First-principles data

Ba1 F1 Sc1 Te2 in No. 123 by PBEsol (remark: doubtful: the gap is so narrow that the bands may be crossed or inverted) => calculated band gap 0.12 eV
O2 Se1 in No. 92 by DD-r2SCANH with spin-orbit coupling => calculated band gap 4.46 eV
B2 Li2 O6 Zr1 in No. 166 by PBEsol => calculated band gap 3.08 eV
ZnLaYAl in F-43m by PBEsol => calculated band gap 0.00 eV
Bi2 F9 O6 Y5 in No. 39 by r²SCAN => calculated band gap 3.81 eV
Ga1 N4 P1 Zn2(100) in No. 82, 11.1 Å film by HSEsol => calculated band gap 1.92 eV
C1 F3 I1 in No. 36, -0.75% biaxial strain in the (010) plane by HSEsol => calculated band gap 4.64 eV
Nb1 Pt2 Rh2 Ta1 Zn2 in No. 21 by HSE06 => calculated band gap 0.00 eV
Ca1 N1 Nb1 O2 in No. 14 by r²SCAN => calculated band gap 1.00 eV [experiment: Ca1 N1 Nb1 O2 (perovskite, Pnma): band gap 2.0 eV]
Sc4 Zn1 Zr1 in No. 123 by HSE12s => calculated band gap 0.00 eV
Co2 Si6 Ti1 in No. 164 by LDA => calculated band gap 0.00 eV
Ag1 F4 Fr1 in No. 71 by HSE06 => calculated band gap 3.73 eV
C1 O2 in No. 60 by HSE06+D3 => calculated band gap 8.34 eV
Cu2 Gd1 Nd1 O2 S2 in No. 99 by HSE06 (remark: 4f levels left out) => calculated band gap 2.80 eV
Ba1 Cd4 Ge1 Si2 in No. 123 by BEEF-vdW => calculated band gap 0.00 eV
SrPd4As6 in C2/c by HSE06 => calculated band gap 0.06 eV
Pt1 S8 Ti3 in No. 164 by r2SCAN+D3(BJ) => calculated band gap 0.27 eV
S1 Sb4 Se1 Te4 in No. 8 by r2SCAN+D3(BJ) => calculated band gap 0.55 eV
Ag1 Hf4 Pd1 in No. 123 by r2SCAN+rVV10 => calculated band gap 0.00 eV
Hg1 K2 S4 Si1 in No. 5 by HSE06 => calculated band gap 3.22 eV
C4 Mo1 Nb1 Ti2 in No. 99 by HSE06 => calculated band gap 0.00 eV
Cl6 Cs2 Cu1 Hg1 in No. 139 by HSE06 => calculated band gap 2.30 eV
Ba2GeS4 in Ama2 by HSE06 => calculated band gap 3.69 eV
Ca1 Cu2 Zn2 in No. 139 by OFR2 => calculated band gap 0.00 eV
O6 Pb2 Sn1 Zr1 in No. 25, +1% biaxial strain in the (001) plane by evGW@r2SCAN (remark: doubtful: the step to a band edge, which was taken from another method's bands, may not hold here) => calculated band gap 3.70 eV
Hf4 S6 Se4 Zr1 in No. 156 by HSE06+D3 => calculated band gap 1.26 eV
Cl6 Cu1 Mn1 Na2 in No. 1 by r2SCAN+U => calculated band gap 0.89 eV
Ba2 Ca1 O6 Si2 in No. 166 by HSE06 => calculated band gap 4.55 eV
InGaAsSb in P4/mmm, at 0.5 GPa by HSE06 => calculated band gap 0.00 eV
In2AlGaSe6 in R3m, 1 + 1 superlattice by HSE06+D3(BJ) => calculated band gap 1.42 eV
S3 Sn1 Zr1 in No. 62 by r2SCAN+rVV10 => calculated band gap 1.13 eV [experiment: band gap 1.21 eV (powder, optical measurement)]
Ag2 Au1 Cl6 Zn1 in No. 1 by HSE06 => calculated band gap 1.70 eV